Simulation summary

SrRuGa6 (space group P4/mmm) / r2SCAN / field gradient Vzz (Sr): 4.08 ×10²¹ V/m² / field gradient's asymmetry (Sr): 0.00 / quadrupole coupling size (Sr): 30.1 MHz / highest NQR line (Sr): 5.02 MHz / field gradient Vzz (Ru): 1.14 ×10²¹ V/m² / field gradient's asymmetry (Ru): 0.00
tetragonal ordered Zr2.5Ti0.5Sn (space group I4/mmm, no. 139) / GAM / volume: 21.8 Å³/atom
orthorhombic C4H7AgN2O3 (space group C2221, no. 20) / r²SCAN+rVV10 shifted to the HSE06 gap / onset of direct absorption at 1 per μm: 4.98 eV / calculated onset above band gap: 0.02 eV / onset of direct absorption at 10 per μm: 5.50 eV / direct absorption at 589 nm: 0.00 per μm / efficiency of an ideal solar cell 0.5 μm thick by direct absorption: 0.0 %
luberoite (Pt5Se4) / r²SCAN0 / volume: 18.3 Å³/atom; vs measured: volume = 18.35 Å³/atom (diffraction)
orthorhombic Cs1 Rb1 Sb1 Tl1 (space group Imm2, no. 44) / HSE06 / calculated least direct gap: 0.96 eV / calculated band gap with spin-orbit coupling: 0.22 eV / calculated least direct gap with spin-orbit coupling: 0.62 eV
rhombohedral Cr1 Pd1 Rh2 (space group R-3m, no. 166) / r2SCAN / formation energy: -0.08 eV/atom
La2Mg17Ru4 (space group I-42m) / r2SCAN / states at the Fermi level per eV per atom of its element (La 5d): 0.55 / states at the Fermi level per eV per atom of its element (La 4f): 0.12 / states at the Fermi level per eV per atom of its element (Ru 4d): 0.60
tetragonal Pt1 Ru1 Sc2 (space group P4/mmm, no. 123) / SOGGA (remark: without LO-TO splitting) / highest zone-center phonon frequency: 339 cm-1
CsCuCd2Ga6Sn8Te8 (space group R-3m) / a learned potential, on slabs that it relaxed and DFT didn't / mean surface energy of the equilibrium shape, from slabs that a learned potential relaxed and DFT didn't: 0.22 J/m² / share of the equilibrium shape on its main form of face, from slabs that a learned potential relaxed and DFT didn't: 62 % / flatness of the equilibrium shape, from slabs that a learned potential relaxed and DFT didn't: 3.05 / elongation of the equilibrium shape, from slabs that a learned potential relaxed and DFT didn't: 1 / sphericity of the equilibrium shape, from slabs that a learned potential relaxed and DFT didn't: 0.73
AgBiTe2 (space group R-3m), holes / r²SCAN+SOC (remark: The undoped crystal's own electrons and holes change the coefficient by 10 μV/K or more up to 10²⁰ per cm³ at 300 K, up to 10²⁰ at 600 K and up to 10²¹ at 900 K, and the second set's often at heavier doping and lower temperature too. Those values hang on the overlap, and on giving electrons and holes the same relaxation time. r2SCAN can close a real gap. HSE06 gives these bands a gap of 0.15 eV) / Seebeck coefficient at 900 K (doping 1e+18 per cm³): 18 μV/K / Seebeck coefficient at 900 K (doping 1e+19 per cm³): 22 μV/K / Seebeck coefficient at 900 K (doping 1e+20 per cm³): 62 μV/K / Seebeck coefficient at 900 K (doping 1e+21 per cm³): 123 μV/K
CaMgSe2 (space group R-3m), La on Ca's site, in the growth that favours it most / r²SCAN with HSE06 band edges (remark: further charges may be stable) / formation energy with Fermi level in mid gap: -0.25 eV
ScMn5Ga7 (space group Imm2) / r2SCAN / electrons per atom (filled shells, Sc 3d): 1.9 / band centre from the Fermi level (filled shells, Sc 3d): -2.10 eV / electrons per atom (filled shells, Mn 3d): 5.7 / band centre from the Fermi level (filled shells, Mn 3d): -2.89 eV / electrons per atom (filled shells, Ga 4s): 1.2 / band centre from the Fermi level (filled shells, Ga 4s): -6.77 eV